First-principles data

sodium ferrite in No. 227 / r²SCAN / volume: 10.4 Å³/atom [measured: NaFeO2 (Pna21): volume 13.60 Å³/atom (diffraction)]